First-principles data

1. tetragonal RuIn3 in P4_2/mnm, +2% biaxial strain in the (110) plane, other dimensions held: r²SCAN lowest Γ-point phonon frequency excluding acoustic modes (imaginary reported as negative) 46.09 cm-1
2. rhombohedral SrCdSn2O6 in R3: LDA hole eff. mass (directional harmonic avg.) 2.534 mₑ
3. orthorhombic Nb3V3Sb2 in Pmm2: r²SCAN magnetic moment per atom 0.00 μ_B/atom
4. Ba3CaSb2O6 in P-3m1: r²SCAN Drude plasma energy ħΩ_p 2.14 eV, √⟨v_F²⟩ 3.51 ×10⁵ m/s, resistivity–mean free path product (ρλ) 40.2 ×10⁻¹⁶ Ω m², minimum plasma frequency 0.79 eV, ħω_p (max) 2.56 eV, electrical resistivity times electron mean free path (ρ·λ) for transport along the best axis 28.1 ×10⁻¹⁶ Ω m²
5. a-Si4N2O5, iridium incorporated on the silicon site, mean over sites, Fermi level at the valence band's top, against fcc Ir and Si: r²SCAN (remark: the same calculation in HSE06 failed its lab check in oxides; a learned potential made the glass) defect formation energy (q = +1) 7.78 eV, defect formation energy (q = 0) 8.18 eV, defect formation energy (q = -1) 10.24 eV, defect formation energy (q = -2) 14.05 eV
6. Sc6Sb5Te in C2/m: r2SCAN+rVV10 volumetric mass density 5.54 g/cc, energy relative to the most stable decomposition products -3 meV atom⁻¹, cohesive energy of the solid 4.67 eV/atom, DOS(EF) 0.23 per eV per atom
7. monoclinic CaFe3F9 in P2_1/m: HSE06 maximum absolute site-projected moment within Fe spheres 4.09 μB
8. monoclinic Mn2Pd8Ga in C2/m: vdW-DF (remark: not the ground state) electronic density of states near the Fermi level (within about 0.4 eV) 0.593 states/eV per atom, spin polarization near the Fermi level 3.84 %, maximum spin magnetic moment on a single atom 3.833 μB
9. BaPt3Al2 in P6/mmm: r²SCAN bulk modulus K 128 GPa
10. MnNi7As2 in I4/mmm: r²SCAN Drude plasma energy ħΩ_p 2.90 eV, √⟨v_F²⟩ 2.48 ×10⁵ m/s, resistivity–mean free path product (ρλ) 17.3 ×10⁻¹⁶ Ω m², minimum plasma frequency 2.75 eV, ħω_p (max) 2.97 eV, electrical resistivity times electron mean free path (ρ·λ) for transport along the best axis 15.2 ×10⁻¹⁶ Ω m²
11. HgCd3Se4 in P-43m, Li on Hg's site, in the growth that favours it most: r2SCAN+rVV10 with HSE06 band edges formation energy (charge +1, Fermi level at VBM) 1.27 eV, formation energy (charge 0, Fermi level at VBM) 0.89 eV, formation energy (charge -1, Fermi level at VBM) 0.94 eV
12. Eu4CmO(BO3)3 in Cm: HSE06 calculated lowest direct bandgap 1.76 eV
13. Ba2PtP2 in C2/m: r2SCAN+rVV10 mean imaginary part of the interband dielectric function from 800 to 2500 nm 12
14. alpha-mercuric sulfide, +1.6% biaxial strain in the (11-20) plane, other dimensions held: PBEsol+D3 (remark: without LO-TO splitting) highest-frequency Γ mode without LO–TO splitting 312 cm-1 [lab value: unstrained HgS (P3121): highest zone-centre phonon 342 cm⁻¹ (Raman and infrared spectroscopy)]
15. MnRhPdZn in F-43m: r²SCAN free-carrier plasma energy without interband screening 4.06 eV, solar absorptance of an opaque sample 42 %, visible light transmittance of a 10 nm film 21 %, mean imaginary part of the interband dielectric function from 800 to 2500 nm 36
16. RbCdTlCl6 in P312: LDA (remark: doubtful: it relaxed to a cell whose proportions differ from the given one's by over 8%) hole eff. mass (directional harmonic avg.) 6.051 mₑ, GH 5.87 GPa, Young's modulus E in the Hill approximation 15.75 GPa, second-order elastic constant C11 40.86 GPa, second-order elastic constant C12 25.36 GPa
17. Pm-3m LaPd3 (111)/R-3m RbLuO2 (0001) interface: r2SCAN+rVV10 with HSE06 band edges (remark: this method failed a lab check: a barrier's change between two metals on one substrate) n-type SBH 4.41 eV, p-type SBH 0.76 eV
18. hexagonal Ba3MgH8 in P6_3mc: r²SCAN enthalpy of formation -0.53 eV/atom
19. HfMoSi in P-62m: BEEF-vdW enthalpy of formation -0.63 eV/atom
20. monoclinic Cu4ZnAl in C2/m: HSE06 lowest Γ-point phonon frequency excluding acoustic modes (imaginary reported as negative) 112.0 cm-1
21. tetragonal Na2LiBiO4 in P4_2/mnm: r2SCAN+rVV10 volumetric mass density 5.84 g/cc, energy relative to the most stable decomposition products 38 meV atom⁻¹, cohesive energy of the solid 3.81 eV/atom
22. monoclinic Y4W2Al3C3 in C2/c: r²SCAN average partial charge on yttrium by Bader partitioning 1.61 e, average partial charge on tungsten by Bader partitioning 0.52 e, average partial charge on aluminum by Bader partitioning -0.63 e, average partial charge on carbon by Bader partitioning -1.87 e
23. tetragonal thorium nitride iodide in P4/nmm, carbon incorporated on the nitrogen sublattice: r2SCAN+rVV10 with HSE06 band edges (remark: further charges may be stable) full width at half maximum of the emission band at 300 K for electron capture at charge 0 0.41 eV
24. monoclinic CuAuSi2 in P2/m: r²SCAN average partial charge on copper by Bader partitioning 0.10 e, average partial charge on gold by Bader partitioning -0.80 e, average partial charge on silicon by Bader partitioning 0.35 e